DFT results

compound & space group & functional & result & measured \\
\hline
Ba$_2$LaTi$_3$O$_9$ & Cmmm, No. 65 & r²SCAN+U & magnetisation 0.062 T; spin polarisation at Fermi level 95 % & - \\
Ag$_2$CdSiO$_4$ & I$\bar{4}$, No. 82 & r²SCAN & bulk modulus 102 GPa & - \\
Mn2FeGe3 & Cmmm & r²SCAN & plasma frequency 4.30 eV; rms Fermi velocity 5.32 ×10⁵ m/s; resistivity times mean free path 16.3 ×10⁻¹⁶ Ω m²; lowest plasma frequency 2.48 eV; highest plasma frequency 6.17 eV; resistivity times mean free path along best axis 9.13 ×10⁻¹⁶ Ω m² & - \\
Li$_2$CuW$_2$O$_8$ & P$\bar{1}$, No. 2 & r²SCAN+U & largest spin moment within a sphere 0.73 μB & ordered moment = 0.65 μB (for Cu, 1.5 K, neutron powder diffraction) \\